First-principles data

r²SCAN run on monoclinic Cu2HfTe3 (copper hafnium telluride) (C2/m, No. 12) finished: average volume per atom = 25 Å3/atom; vs experiment: volume = 24.42 Å³/atom (diffraction)
r²SCAN run on Hf2Zr3Sn3 (P63/mcm) finished: average volume per atom = 22 Å3/atom
r2SCAN+rVV10 run on triclinic Cu3MgBr5 (copper magnesium bromide) (P1, No. 1) finished: average volume per atom = 25 Å3/atom
PBE run on tetragonal Mg3Ir5B2 (magnesium iridium boride) (P4/mbm, No. 127) finished: average volume per atom = 13 Å3/atom
LDA run on ZnIn2Se4 (I-4) finished: average volume per atom = 25 Å3/atom; vs experiment: volume = 26.60 Å³/atom (diffraction)
r2SCAN+rVV10 run on Pd3Si4Br22 (P-1) finished: average volume per atom = 33 Å3/atom
r²SCAN run on rhombohedral LiCrTc2O6 (lithium chromium technetium oxide) (R3, No. 146) finished: average volume per atom = 10 Å3/atom
LDA run on Ba2ClF3 (Pn-3m) finished: average volume per atom = 22 Å3/atom